DFT results

tetragonal Ir₃Pt [I4/mmm, No. 139], substitutional Ni impurity at the Pt site, 1 out of 8 by HISS => mean density of states in a window of roughly ±0.4 eV centred on EF 0.694 states/eV per atom
orthorhombic BaSrZnAs₂ [Cmc2₁, No. 36] by r²SCAN+rVV10 and r²SCAN (remark: signs depend on the cell's orientation) => piezoelectric coefficient e15 0.14 C/m², piezoelectric coefficient e24 0.42 C/m², piezoelectric coefficient e31 0.16 C/m², piezoelectric coefficient e32 0.73 C/m², piezoelectric coefficient e33 -1.12 C/m²
tetragonal NpOSe [P4/nmm, No. 129], uniaxial [100] strain of +2.4% by PBEsol => lattice constant c 6.796 Å, density 10.94 g cm⁻³, average distance from each atom to its closest neighbor 2.518 Å, minimum first-shell coordination distance d_min of Se 3.015 Å, distance from selenium to the furthest atom in its first coordination sphere 3.236 Å, mean transverse strain ε_trans -0.717 % [experiment: unstrained NpOSe (P4/nmm): a = 3.873, c = 6.924 Å (100 K, diffraction)]
La₀.₅Zr₀.₅OxNy glass (N/(N+O) = 0.3) by r²SCAN+rVV10 (remark: a learned potential made the glass) => isochoric specific heat capacity from harmonic phonons at 100 K 0.169 kJ/(kg K), isochoric specific heat capacity from harmonic phonons at 150 K 0.246 kJ/(kg K), isochoric specific heat capacity from harmonic phonons at 200 K 0.302 kJ/(kg K), isochoric specific heat capacity from harmonic phonons at 250 K 0.340 kJ/(kg K), isochoric specific heat capacity from harmonic phonons at 300 K 0.367 kJ/(kg K), isochoric specific heat capacity from harmonic phonons at 400 K 0.399 kJ/(kg K)
tetragonal Rb₂MgGeS₄ [I4̄2m, No. 121] by PET-MAD-S 1.6 (machine-learned potential) => isotropic shear modulus μ (Hill approximation) 15.49 GPa, Young's modulus E in the Hill approximation 39.05 GPa, c11 50.37 GPa, c12 11.04 GPa, c13 9.12 GPa, c33 93.24 GPa
tetragonal Ba₂Pt₂InSnGe₄ [P4mm, No. 99], superlattice, 1/1 stacking by HISS => atomic volume 23.1 Å^3/atom
tetragonal La₂ScPt₄Ge₃ [P4̄m2, No. 115] by r2SCAN => ωp 3.35 eV, rms band velocity at the Fermi level 3.23 ×10⁵ m/s, ρ0λ product 16.5 ×10⁻¹⁶ Ω m², minimum plasma energy ħω_p 2.78 eV, ħω_p (max) 3.60 eV, ρλ product along the best axis 14.0 ×10⁻¹⁶ Ω m²
P2₁2₁2 Pd₇Se₄(110)/R3̄m SrCN₂(011̄2) junction by r²SCAN+rVV10 => shortest film–substrate distance 2.17 Å, dipole potential step across the interface 1.72 eV
triclinic Mn₇Ti(PO₄)₁₂ [P1, No. 1] by r²SCAN+U => partial DOS of Mn 3d states at EF per eV and Mn atom 0.085, partial DOS of Ti 3d states at EF per eV and Ti atom 0.024, partial DOS of P 3p states at EF per eV and P atom 0.003, partial DOS of O 2p states at EF per eV and O atom 0.36
O₀.₆Sr₀.₂Ti₀.₂ glass, substitutional Zr impurity at the Ti site by HSE06 (remark: this method missed its lab check; a learned potential made the glass; only 3 of 6 sites gave a value) => σ of the vertical level E − EV over sites, q = +1 → 0 0.16 eV
monoclinic SnTa₂O₆ [C2/c, No. 15], mobile electrons by r²SCAN + SOC => Seebeck coefficient S at T = 600 K and doping concentration 1e+18 cm⁻³ -762 uV/K, Seebeck coefficient S at T = 600 K and doping concentration 1e+19 cm⁻³ -563 uV/K, Seebeck coefficient S at T = 600 K and doping concentration 1e+20 cm⁻³ -364 uV/K, Seebeck coefficient S at T = 600 K and doping concentration 1e+21 cm⁻³ -163 uV/K
triclinic Zn₂FeTeO₆ [P1, No. 1] by r²SCAN+U shifted to the HSE06 gap => calculated absorption onset energy minus bandgap 1.51 eV, direct absorption onset at α = 10 μm⁻¹ 4.09 eV, direct contribution to the absorption coefficient at 589 nm 0.26 per μm, ideal solar cell efficiency η (thickness L = 0.5 μm, direct absorption) 8.2 %
Ni5Ru [Cmmm] by r2SCAN => occupation n_3d per Ni atom 8.8, nickel 3d band centre (filled states only, Fermi level at zero) -2.44 eV, occupation n_4d per Ru atom 7.4, ruthenium 4d band centre (filled states only, Fermi level at zero) -3.29 eV
orthorhombic bismuth selenoiodide (BiSeI) [Pnma, No. 62] by r²SCAN+rVV10 => electron effective mass along b 0.22 mₑ, c-axis electron effective mass 0.37 mₑ, effective electron mass in the a direction 0.80 mₑ
Zn2Sn2AsP3 [C2], at 300 K by r2SCAN => 100 × F_cubic/F_harmonic at classical thermal displacements 17, Γ_4ph as a percentage of Γ_total for heat-carrying phonons 10, percentage of lattice thermal conductivity from wave-like tunnelling 0.00
P42/nmc ZrO2(001) on Cmcm Sr3Sn2O7(100) by r²SCAN+rVV10 with HSE06 band edges => valence band step from Sr₃Sn₂O₇ to ZrO₂ -0.84 eV, conduction band step from Sr₃Sn₂O₇ to ZrO₂ 0.72 eV